DFT results

Formula & Space group & System & lab value & Functional & Result \\
\hline
Co3B & Pnma & double counting: fixed, kelvin: 600 & Co3B (Pnma): band gap 0 eV (a metal, no gap), Sommerfeld coefficient 21.148 mJ/(mol K²) & PBEsol+DMFT at 600 K with a fixed double counting, paramagnetic & DMFT bandgap E$_g$ in the PM phase 0.0 eV; DMFT mass enhancement 1/Z 1.9; γ$_{DMFT}$ per f.u. 40.7 mJ/(mol K²); maximum persistent local moment μ$_{loc}$ (one Cartesian component, paramagnetic DMFT) 0.5 Bohr magnetons; maximum DMFT instantaneous local moment √⟨m_z²⟩ 1.53 Bohr magnetons \\
nickel subsulphide & R32, no. 155 & double counting: fixed, kelvin: 600 & Ni3S2 (R32): band gap 0 eV (a metal, no gap), Sommerfeld coefficient 8.1 mJ/(mol K²) (at low temperatures, by heat-pulse calorimetry) & PBEsol+DMFT at 600 K with a fixed double counting, paramagnetic & DMFT bandgap E$_g$ in the PM phase 0.0 eV; DMFT mass enhancement 1/Z 1.5; γ$_{DMFT}$ per f.u. 7.7 mJ/(mol K²); maximum persistent local moment μ$_{loc}$ (one Cartesian component, paramagnetic DMFT) 0.1 Bohr magnetons; maximum DMFT instantaneous local moment √⟨m_z²⟩ 1.04 Bohr magnetons \\
cubic perovskite LaNiO$_3$ & - & j: 0.3, double counting: following, kelvin: 600 & LaNiO3 (R-3c): Sommerfeld coefficient 11.7 mJ/(mol K²) (on a single crystal); LaNiO3 (phase not stated): band gap 0 eV (metallic, no gap) & PBEsol+DMFT at 600 K with J = 0.3 eV, paramagnetic & DMFT bandgap E$_g$ in the PM phase 0.0 eV; DMFT mass enhancement 1/Z 1.7; γ$_{DMFT}$ per f.u. 5.1 mJ/(mol K²); maximum persistent local moment μ$_{loc}$ (one Cartesian component, paramagnetic DMFT) 0.3 Bohr magnetons; maximum DMFT instantaneous local moment √⟨m_z²⟩ 1.17 Bohr magnetons \\
dicobalt boride & I4/mcm, no. 140 & double counting: fixed, kelvin: 600 & Co2B (I4/mcm): band gap 0 eV (a metal, no gap), Sommerfeld coefficient 13.401 mJ/(mol K²) & PBEsol+DMFT at 600 K with a fixed double counting, paramagnetic & DMFT bandgap E$_g$ in the PM phase 0.0 eV; DMFT mass enhancement 1/Z 1.8; γ$_{DMFT}$ per f.u. 33.6 mJ/(mol K²); maximum persistent local moment μ$_{loc}$ (one Cartesian component, paramagnetic DMFT) 0.5 Bohr magnetons; maximum DMFT instantaneous local moment √⟨m_z²⟩ 1.49 Bohr magnetons \\
cobalt disulphide & Pa$\bar{3}$, no. 205 & - & band gap 0 eV (a metal, no gap), Sommerfeld coefficient 25.8 mJ/(mol K²) (single crystal) & PBEsol+DMFT at 600 K with a fixed double counting, paramagnetic & DMFT bandgap E$_g$ in the PM phase 0.0 eV; DMFT mass enhancement 1/Z 2.7; γ$_{DMFT}$ per f.u. 17.3 mJ/(mol K²); maximum DMFT instantaneous local moment √⟨m_z²⟩ 1.53 Bohr magnetons; maximum persistent local moment μ$_{loc}$ (one Cartesian component, paramagnetic DMFT) 0.8 Bohr magnetons \\
LuCo$_2$ & I4$_1$/amd, no. 141 & double counting: fixed, kelvin: 600 & LuCo2 (Fd-3m): band gap 0 eV (a metal, no gap), Sommerfeld coefficient 26.55 mJ/(mol K²) (zero field, at 0 K, low-temperature heat capacity) & PBEsol+DMFT at 600 K with a fixed double counting, paramagnetic & DMFT bandgap E$_g$ in the PM phase 0.0 eV; DMFT mass enhancement 1/Z 1.7; γ$_{DMFT}$ per f.u. 13.9 mJ/(mol K²); maximum persistent local moment μ$_{loc}$ (one Cartesian component, paramagnetic DMFT) 0.4 Bohr magnetons; maximum DMFT instantaneous local moment √⟨m_z²⟩ 1.51 Bohr magnetons \\